Simulation summary

[GGA-PBEsol] MgAuSb (F-43m): mean linear thermal expansion coefficient at 300 K = 14.09 10⁻⁶/K, mean Grüneisen parameter at 300 K = 1.894, heat capacity at constant pressure at 300 K = 73.92 J/(mol K), entropy at 298.15 K = 118.83 J/(mol K)
[GGA-PBEsol] B2 ScCu (Pm-3m): mean linear thermal expansion coefficient at 300 K = 13.02 10⁻⁶/K, heat capacity at constant pressure at 300 K = 49.54 J/(mol K), entropy at 298.15 K = 74.86 J/(mol K)
[GGA-PBEsol] CdTe: mean linear thermal expansion coefficient at 300 K = 5.368 10⁻⁶/K, mean Grüneisen parameter at 300 K = 0.568, heat capacity at constant pressure at 300 K = 48.82 J/(mol K), entropy at 298.15 K = 94.86 J/(mol K); vs experiment: linear thermal expansion coefficient 4.9 10⁻⁶/K (300 K), Grüneisen parameter -0.85 (limit T to 0 K, from thermal data), heat capacity 49.2 J/(mol K) (cubic, 300 K), standard entropy 100.4 J/(mol K) (298 K)
[GGA-PBEsol] Ca3Cd2Tl (P-3m1, No. 164): mean linear thermal expansion coefficient at 300 K = 19.81 10⁻⁶/K, mean Grüneisen parameter at 300 K = 1.460, heat capacity at constant pressure at 300 K = 151.80 J/(mol K), entropy at 298.15 K = 275.58 J/(mol K)
[LDA] B2 AlCo (Pm-3m, No. 221): mean linear thermal expansion coefficient at 300 K = 8.700 10⁻⁶/K, mean Grüneisen parameter at 300 K = 1.674, heat capacity at constant pressure at 300 K = 43.52 J/(mol K), entropy at 298.15 K = 41.10 J/(mol K); vs experiment: standard entropy 54.4 J/(mol K) (cubic, 298 K)
[PET-OMAD-S (machine-learned potential)] zinc-blende BeTe, at a pressure of 4 GPa: mean linear thermal expansion coefficient at 300 K = 5.136 10⁻⁶/K, mean Grüneisen parameter at 300 K = 0.720, heat capacity at constant pressure at 300 K = 40.04 J/(mol K), entropy at 298.15 K = 51.46 J/(mol K); vs experiment: BeTe (F-43m) at ambient pressure: linear thermal expansion coefficient 7.66 10⁻⁶/K (300 K, handbook value)
[GGA-PBEsol] B2NP (Cm, No. 8): mean linear thermal expansion coefficient at 300 K = 3.419 10⁻⁶/K, mean Grüneisen parameter at 300 K = 0.931, heat capacity at constant pressure at 300 K = 52.16 J/(mol K), entropy at 298.15 K = 31.204 J/(mol K)
[PET-OMAD-S (machine-learned potential)] rock-salt HK (remark: doubtful): mean linear thermal expansion coefficient at 300 K = 45.07 10⁻⁶/K, mean Grüneisen parameter at 300 K = 1.378, heat capacity at constant pressure at 300 K = 39.62 J/(mol K), entropy at 298.15 K = 52.64 J/(mol K); vs experiment: linear thermal expansion coefficient 39 10⁻⁶/K (293 to 673 K), heat capacity 37.9 J/(mol K) (298 K)
[PET-OMAD-S (machine-learned potential)] AlB2-type NbB2 (P6/mmm): mean linear thermal expansion coefficient at 300 K = 8.259 10⁻⁶/K, mean Grüneisen parameter at 300 K = 2.049, heat capacity at constant pressure at 300 K = 50.67 J/(mol K), entropy at 298.15 K = 40.68 J/(mol K); vs experiment: linear thermal expansion coefficient 8 10⁻⁶/K (300 to 1300 K), heat capacity 11.445 cal/(mol K) (298 K), standard entropy 39 J/(mol K) (298 K)
[PET-OMAD-S (machine-learned potential)] B6Lu2Zr (R-3m, No. 166): mean linear thermal expansion coefficient at 300 K = 20.62 10⁻⁶/K, mean Grüneisen parameter at 300 K = 3.766, heat capacity at constant pressure at 300 K = 169.47 J/(mol K), entropy at 298.15 K = 153.63 J/(mol K)
[PET-OMAD-S (machine-learned potential)] CdO (Fm-3m, No. 225): mean linear thermal expansion coefficient at 300 K = 12.70 10⁻⁶/K, mean Grüneisen parameter at 300 K = 1.839, heat capacity at constant pressure at 300 K = 45.68 J/(mol K), entropy at 298.15 K = 57.96 J/(mol K); vs experiment: linear thermal expansion coefficient 13.4 10⁻⁶/K (NaCl type, mean coefficient on heating, labelled alpha-1000), heat capacity 43.43 J/(mol K) (B1, 298 K), standard entropy 54.8 J/(mol K) (monteponite, 298.15 K)
[PET-OMAD-S (machine-learned potential)] Si7Ge (P-43m): mean linear thermal expansion coefficient at 300 K = 2.473 10⁻⁶/K, mean Grüneisen parameter at 300 K = 0.378, heat capacity at constant pressure at 300 K = 163.92 J/(mol K), entropy at 298.15 K = 172.64 J/(mol K)
[GGA-PBEsol] CsCl-type CsBr (Pm-3m), at 8 GPa: mean linear thermal expansion coefficient at 300 K = 13.82 10⁻⁶/K, mean Grüneisen parameter at 300 K = 1.581, heat capacity at constant pressure at 300 K = 49.84 J/(mol K), entropy at 298.15 K = 91.04 J/(mol K); vs experiment: CsBr (CsCl structure, Pm-3m) at ambient pressure: Grüneisen parameter 1.93 (298 K, thermal expansion data); CsBr (Pm-3m) at ambient pressure: linear thermal expansion coefficient 47.9 10⁻⁶/K (293 to 323 K), heat capacity 51.8 J/(mol K) (298 K), standard entropy 113.1 J/(mol K) (298 K)
[GGA-PBEsol] B6Hf2Zr (R-3m, No. 166): mean linear thermal expansion coefficient at 300 K = 4.675 10⁻⁶/K, mean Grüneisen parameter at 300 K = 1.353, heat capacity at constant pressure at 300 K = 144.72 J/(mol K), entropy at 298.15 K = 117.72 J/(mol K)
[PET-OMAD-S (machine-learned potential)] CaO8SrW2 (I-4, No. 82): mean linear thermal expansion coefficient at 300 K = 12.34 10⁻⁶/K, mean Grüneisen parameter at 300 K = 1.183, heat capacity at constant pressure at 300 K = 232.9 J/(mol K), entropy at 298.15 K = 276.7 J/(mol K)
[PET-OMAD-S (machine-learned potential)] rock-salt FRb (Fm-3m, No. 225): mean linear thermal expansion coefficient at 300 K = 37.21 10⁻⁶/K, mean Grüneisen parameter at 300 K = 1.770, heat capacity at constant pressure at 300 K = 50.92 J/(mol K), entropy at 298.15 K = 81.04 J/(mol K); vs experiment: linear thermal expansion coefficient 34 10⁻⁶/K (NaCl structure, 298 K, dilatometer), Grüneisen parameter 1.4 (298 K, thermodynamic Grüneisen parameter), heat capacity 50.5 J/(mol K) (298 K), standard entropy 75.3 J/(mol K) (rock-salt, 298 K)